Simulation summary

RbK2P (110) [Fm-3m], d_slab = 8.4 Å by HSE06 -> calculated minimum vertical band gap 0.580 eV
Pb2Sn2SeTe3 [R3m] by MS-PBEl -> calculated minimum vertical band gap 0.169 eV
ordered AlP0.5As0.5 [R-3m], cell parameters taken from Ga2PAs by HSE06 -> calculated minimum vertical band gap 1.238 eV
chalcopyrite MgSiAs2 [I-42d], -1.5% biaxial strain in the (001) plane by HSE06 -> calculated minimum vertical band gap 1.964 eV, ΔE vs. the undeformed cell 2.611 meV/atom, average in-plane stress (tensile positive) -1.210 GPa; vs lab value: unstrained MgSiAs2 (I-42d): optical gap = 1.83 eV (at an unstated temperature)
InGa3P3As [R3m] by HISS -> calculated minimum vertical band gap 1.494 eV
Ca2ScAgS4 [P2/m] by r²SCAN -> calculated minimum vertical band gap 1.306 eV
K2NaYCl6 [R-3], +1.5% biaxial strain in the (0001) plane by GLLB-SC -> calculated minimum vertical band gap 9.125 eV
alpha-cristobalite silica, -0.5% biaxial strain parallel to (001) by evGW0@PBEsol -> calculated minimum vertical band gap 9.045 eV; vs lab value: unstrained SiO2 (P42/mnm): optical gap = 8.75 eV (single crystal, 290 K, optical absorption threshold)
AlB4N5 [I-4], +4.5% biaxial strain parallel to (001) by PBEsol -> calculated minimum vertical band gap 5.016 eV
BiPTe2S4 [P1] by BLYP -> calculated minimum vertical band gap 1.210 eV
HfW2O8 [P-3m1], sheet, 1 layer by HSE06+D3 -> calculated minimum vertical band gap 5.477 eV
He [Fm-3m], at 4 GPa by HSE06+D3 -> calculated minimum vertical band gap 21.83 eV, shear modulus (VRH average) 7.70 GPa, Hill-averaged Young's modulus 20.50 GPa, C11 25.34 GPa, C12 17.61 GPa, C44 12.19 GPa
Hg3SSe2 [Cmc21], (100) surface, 6.4 Å film by HSE06 -> calculated minimum vertical band gap 1.937 eV
Hf2Sn3S2Se8 [P3m1] by HSE06+D3 -> calculated minimum vertical band gap 1.671 eV
Cs4CdZnGe2 [C2/m], cell parameters taken from Cs4CdZnPb2 by HSE06 -> calculated minimum vertical band gap 0.419 eV
GeSb2S4 [R3m] by PBEsol0 (remark: doubtful) -> calculated minimum vertical band gap 0.589 eV
ordered AgCl0.5I0.5 [P3m1], +1.5% uniaxial strain parallel to [11-20] by HSE06 -> calculated minimum vertical band gap 1.645 eV
Rb4HgP2 [R-3m] by HISS -> calculated minimum vertical band gap 1.730 eV, reciprocal of the direction-averaged inverse hole effective mass 1.960 m_0
α-tetrathiafulvalene (C6H4S4) [P21/c] by r2SCAN+rVV10 -> calculated minimum vertical band gap 1.371 eV
In3PAs2 (100) [I-4m2], d_slab = 4.3 Å by HSE06 -> calculated minimum vertical band gap 2.249 eV; vs lab value: bulk In3PAs2 (alloy, F-43m): band gap = 0.7 eV (0 K, transmission edge and photoluminescence)
Ge4RuP4 [P1], +1.5% biaxial strain parallel to (001) by DD-r2SCANH -> calculated minimum vertical band gap 1.770 eV
KZnSb [P-6m2] by optB86b-vdW -> calculated minimum vertical band gap 0.441 eV
CaCd2O3 [P-3m1] by PBEsol+SOC -> calculated minimum vertical band gap 0.850 eV
C4H8N2O2Se [P-1], -1.5% uniaxial strain along [010] by DSH -> calculated minimum vertical band gap 5.109 eV
K2MgCl2I2 [I4/mmm] by HSE06 -> calculated minimum vertical band gap 4.715 eV, median energy of optical transitions 9.225 eV
wurtzite GeC [P63mc] by HSE06 -> calculated minimum vertical band gap 3.987 eV
Ca3Zn5S5Se3 [P3m1] by LDA -> calculated minimum vertical band gap 1.190 eV
LiVPtCd [F-43m] by HSE12+SOC -> calculated minimum vertical band gap 0.714 eV, reciprocal of the direction-averaged inverse hole effective mass 0.358 m_0
SrSnSeO6 [P312] by HSE06 -> calculated minimum vertical band gap 4.314 eV
Sr3PbSe4 [P4/mmm], +1% biaxial strain parallel to (001) by HSE06 -> calculated minimum vertical band gap 1.834 eV
Cd6TeSe5 [P1] by HSE06 (remark: doubtful) -> calculated minimum vertical band gap 1.044 eV
K4Au2PBi [Amm2], +2% uniaxial strain along [100], other dimensions held by r²SCAN -> calculated minimum vertical band gap 1.258 eV